Experiments find that RbMoOPO4Cl (tetragonal, P4/nmm, 18 atoms per cell, 293 K, single crystal XRD) has a unit-cell volume of 311.1 Å³.
Experiment gives Lu3Al5O12 (garnet, Ia-3d, Z = 8) a unit-cell volume of 1692 Å³.
Experiments find that CdCN2 (R-3m, hexagonal axes, 12 atoms per cell, diffraction) has a unit-cell volume of 157.2 Å³.
Experiments find that (CuCl)LaNb2O7 (tetragonal layered perovskite, P4/mmm, 12 atoms per cell, powder) has a unit-cell volume of 176.5 Å³.
Experiment gives Fe3C (Pnma, Z = 4, 200 K, diffraction) a unit-cell volume of 154.9 Å³.
Experiment gives BaSnO3 (cubic, Pm-3m, 5 atoms per cell) a unit-cell volume of 69.43 Å³.
Experiments find that Cs2NaCeCl6 (cubic elpasolite, Fm-3m, Z = 4, 300 K) has a unit-cell volume of 1311 Å³.
Experiments find that YAl (Cmcm, Z = 4) has a unit-cell volume of 196.2 Å³.
Experiment gives AgC5O3NH6S4 (P21/c, Z = 4, 293 K, diffraction) a unit-cell volume of 1051 Å³.
Experiments find that YH6S2NO9 (P21/c, 76 atoms per cell, 296 K, diffraction) has a unit-cell volume of 765.7 Å³.
Experiment gives CeCo2Ge2 (CeAl2Ga2 type, I4/mmm, Z = 2) a unit-cell volume of 168.5 Å³.
Experiment gives K3B6BrO10 (R3m, hexagonal axes, 60 atoms per cell, 296 K, diffraction) a unit-cell volume of 787.4 Å³.
Experiment gives Hg2F2 (I4/mmm, Z = 2) a unit-cell volume of 146.8 Å³.
Experiments find that CaIr2 (C15, Fd-3m, Z = 8) has a unit-cell volume of 429.5 Å³.
Experiment gives MgMnO3 (R-3, hexagonal axes, Z = 6, powder neutron diffraction) a unit-cell volume of 290.4 Å³.
Experiment gives C12H4O2S5 (P-1, Z = 2, 100 K, diffraction) a unit-cell volume of 602.8 Å³.
Experiments find that AlFeCo2 (Fm-3m, 16 atoms per cell, polycrystal, XRD) has a unit-cell volume of 188.2 Å³.
Experiment gives Nd5Fe2B6 (R-3m, hexagonal axes, 39 atoms per cell, 100 K) a unit-cell volume of 619.2 Å³.
Experiments find that AgH4WS4N (I-4, 22 atoms per cell, powder diffraction) has a unit-cell volume of 371 Å³.
Experiments find that C7H5NO5Sr (P-1, 38 atoms per cell, 293 K, diffraction) has a unit-cell volume of 388 Å³.
Experiments find that Al2ZnO4 (cubic, Fd-3m, 56 atoms per cell) has a unit-cell volume of 527.1 Å³.
Experiments find that ErNiB4 (I4/mmm, 48 atoms per cell, diffraction) has a unit-cell volume of 478.5 Å³.
Experiment gives HfC (Fm-3m, Z = 4, X-ray diffraction) a unit-cell volume of 99.64 Å³.
Experiments find that Rb2MnF6 (Fm-3m, 36 atoms per cell, powder, experimental value quoted from Hoppe and Hofmann) has a unit-cell volume of 620.2 Å³.